Crystal, Space group, System, expt., Method, Result
Y3Cu2Zn9, Immm, -, -, r²SCAN, E_hull 29 meV atom⁻¹; cohesive energy E_c 2.74 eV atom⁻¹; DOS at E_F 0.49 per eV per atom; γ_band 16.0 mJ/(mol K²); theoretical density 6.84 g/cm³
delafossite silver aluminum oxide (AgAlO2), R-3m, -, -, PET-OMAD-S (machine-learned potential), average linear CTE at 300 K 7.057 ppm/°C; mean Gruneisen parameter ⟨γ⟩ (300 K) 1.224; heat capacity C_p at 300 K 74.68 J/(mol K); entropy at 298.15 K 73.64 J/(mol K)
CoAl2, Fm-3m, -, -, PBEsol+DMFT, Sommerfeld coefficient γ 5.568 mJ/(mol K²)
V3Fe4Zn, R-3m, -, -, r²SCAN, E_hull 85 meV atom⁻¹; cohesive energy E_c 4.30 eV atom⁻¹; DOS at E_F 0.79 per eV per atom; γ_band 14.88 mJ/(mol K²); theoretical density 7.27 g/cm³
LuCuO2, R-3m, -, -, PBEsol, lowest optical-branch frequency at the BZ center (negative for an imaginary mode) 107.2 cm^-1; mean clamped-ion dielectric constant 5.204; average linear CTE at 300 K 0.980 ppm/°C; mean Gruneisen parameter ⟨γ⟩ (300 K) 0.160; heat capacity C_p at 300 K 81.52 J/(mol K); entropy at 298.15 K 105.80 J/(mol K)
WFePd6, P4/mmm, -, -, r²SCAN, E_hull 59 meV atom⁻¹; cohesive energy E_c 4.72 eV atom⁻¹; DOS at E_F 0.50 per eV per atom; γ_band 9.36 mJ/(mol K²); theoretical density 12.43 g/cm³; ΔE_f with SOC -0.064 eV atom⁻¹
RbKS, Pnma, -, -, r²SCAN+rVV10, vibrational entropy at 50 K 22.5 J/(mol K); vibrational entropy at 100 K 55.5 J/(mol K); vibrational entropy at 200 K 100.8 J/(mol K); vibrational entropy at 298 K 129.3 J/(mol K); vibrational entropy at 600 K 180.6 J/(mol K); vibrational entropy at 1000 K 218.7 J/(mol K)
Y4PdPS2, P2/m, -, -, r²SCAN, E_hull 95 meV atom⁻¹; cohesive energy E_c 5.52 eV atom⁻¹; DOS at E_F 0.45 per eV per atom; γ_band 8.40 mJ/(mol K²); theoretical density 5.16 g/cm³
SrZn2Ge2, I4/mmm, -, -, r²SCAN, E_hull 81 meV atom⁻¹; cohesive energy E_c 2.84 eV atom⁻¹; DOS at E_F 0.32 per eV per atom; γ_band 3.75 mJ/(mol K²); theoretical density 5.89 g/cm³
Cr2Mn, Cmcm, "+1.6% equibiaxial strain in (010), other strain components zero", -, PBEsol+DMFT, Sommerfeld coefficient γ 13.974 mJ/(mol K²)
K2TlMnI6, P1, -, -, r²SCAN+U+rVV10, E_hull 70 meV atom⁻¹; DOS at E_F 0.17 per eV per atom; γ_band 4.1 mJ/(mol K²); theoretical density 4.58 g/cm³; ΔE_f with SOC -0.995 eV atom⁻¹
Zn7Al, P-6m2, -, -, r²SCAN, E_hull 28 meV atom⁻¹; cohesive energy E_c 1.71 eV atom⁻¹; DOS at E_F 0.21 per eV per atom; γ_band 3.92 mJ/(mol K²); theoretical density 6.81 g/cm³
Nb8Rh, I4/mmm, -, -, PBEsol+DMFT, Sommerfeld coefficient γ 20.448 mJ/(mol K²)
TaMoIr2, P4/mmm, -, -, r²SCAN, E_hull 44 meV atom⁻¹; cohesive energy E_c 7.46 eV atom⁻¹; DOS at E_F 0.72 per eV per atom; γ_band 6.76 mJ/(mol K²); theoretical density 17.98 g/cm³; ΔE_f with SOC -0.506 eV atom⁻¹
orthorhombic molybdenum ditelluride (MoTe2), -, -, "MoTe2 (P21/m): formation enthalpy -84 kJ/mol (powder, 298.15 K, quoted from O'Hare and Hope); MoTe2 (P63/mmc): cohesive energy 4.05 eV per atom (heats of formation), density 7.7 g/cm³", r²SCAN+rVV10, E_hull 15 meV atom⁻¹; cohesive energy E_c 3.96 eV atom⁻¹; DOS at E_F 0.22 per eV per atom; γ_band 1.53 mJ/(mol K²); theoretical density 7.46 g/cm³; ΔE_f with SOC -0.287 eV atom⁻¹
low clinoenstatite magnesium metasilicate (MgSiO3), -, -, "volume 10.41 Å³/atom (diffraction), density 3.19 g/cm³ (clinoenstatite, specific gravity), bulk modulus 111 GPa (clinoenstatite P21/c), heat capacity 81.9 J/(mol K) (clinoenstatite, 298 K)", r²SCAN, equilibrium volume at 300 K 10.52 Å³/atom; ρ(300 K) 3.17 g/cm³; static bulk modulus 113 GPa; bulk modulus K at T = 0 K 105 GPa; bulk modulus K at T = 300 K 101 GPa; heat capacity at constant pressure (T = 300 K) 81.5 J/(mol K)